DFT results

formula  symmetry  system  experiment  theory  remark  result
Pt2Ge  I4/mmm  -  -  r2SCAN+rVV10  -  enthalpy of formation -0.4 eV per atom
face-centered cubic Cd  -  -  Cd (P63/mmc): volume 21.59 Å³/atom (diffraction)  DFT (r2SCAN)  -  atomic volume 22 Å³ per atom
NbCoRuBe  F-43m  -  -  DFT (r2SCAN)  -  atomic volume 13 Å³ per atom
B1 PbSe  -  -  band gap 0.28 eV (300 K, direct)  r2SCAN+rVV10  -  calculated E_gap 0.6 eV
Ca2Os2O7  Fd-3m  -  -  DFT (r2SCAN)  -  enthalpy of formation -2.0 eV per atom
NaBaRhH6  F-43m  -  -  hybrid DFT (HSE06)  -  calculated smallest direct gap 4.37 eV
Co2Cl5  C2/m  -  -  r2SCAN+U+rVV10  the magnetic order is undecided  largest site-resolved magnetic moment 2.63 Bohr magnetons; saturation magnetisation μ_0M_s 0.00 T; energy by which FM order is favored over the best competing order 0.0 meV per magnetic atom
matlockite-type SrFI  -  -  -  PET-OMAD-S (machine-learned potential)  without LO-TO splitting  ω_max(Γ) 281 cm⁻¹
Si2CGe (11-20)  P3m1  3.4 Å thick film  -  PET-OMAD-S (machine-learned potential)  -  surface energy γ 0.6 J/m2
Li2BaGeS4  I-42m  -  -  vdW-DF-cx  -  magnetic moment 0.0 μB/atom
RbICl2  R-3m  -  -  DFT (PBEsol)  -  calculated E_gap 2.1 eV
KRu(PO4)2  C2/m  -  -  DFT (r2SCAN)  -  density 3.29 g/cc; cohesive energy (E_coh) 5.05 eV per atom
Ag2Ga3Cl13  Cm  -  -  r2SCAN+rVV10  -  formation energy ΔE_cp relative to the most competing phases 19 meV atom⁻¹
NiB  Pnma  -  -  DFT (PBEsol)  -  elastic Debye temperature θ_D 681.2 K
AlBN2  R3m  -  -  GW (G0W0 from PBE)  -  calculated lowest direct bandgap 5.502 eV
Cs2Co2Te2Cl  I4/mmm  double counting: following, kelvin: 600  -  PBEsol+DMFT at 600 K, paramagnetic  -  gap in the paramagnetic DMFT spectral function 0.0 eV; maximum persistent local magnetic moment along one axis in the paramagnetic state (DMFT) 1.9 Bohr magnetons; highest DMFT-calculated instantaneous local moment along the quantization axis 2.02 Bohr magnetons
Lu2ZnS4  Fd-3m  -  -  a learned potential, which relaxed it where DFT didn't  -  MLIP-optimized volume 22.27 Å³ per atom; E_form (relaxed and evaluated with an ML potential) -1.968 eV per atom; energy above the convex hull after relaxation with a machine-learned potential alone 18 meV atom⁻¹
TiFeBN  Cmcm  -  -  DFT (r2SCAN)  -  largest site-resolved magnetic moment 1.71 Bohr magnetons; saturation magnetisation μ_0M_s 0.55 T; magnitude of the spin polarisation of the Fermi-level density of states 22 %; energy by which FM order is favored over the best competing order 19 meV per magnetic atom
LuHgSn  F-43m  -  -  DFT (PBEsol)  -  atomic volume 26 Å³ per atom
AuAg2Sn  P-6m2  -  -  vdW-DF-cx  -  density of electronic states g(E) within roughly 0.2 eV on either side of the Fermi level 0.286 states/eV per atom; mean magnitude of the group velocity on the Fermi surface 11.54 10⁵ m/s
CsNiO2  I-42d  -  -  r2SCAN+U  -  density 5.27 g/cc
CaAlSiH  P3m1  -  -  DD-r2SCANH  -  calculated E_gap 1.0 eV
SrCd(O2)2  I41/a  -  -  hybrid DFT (HSE06)  -  calculated E_gap 3.7 eV
LaNi2Si  R-3m  -  -  DFT (r2SCAN)  -  density 6.80 g/cc; cohesive energy (E_coh) 5.14 eV per atom; DOS at the Fermi level 0.57 per eV per atom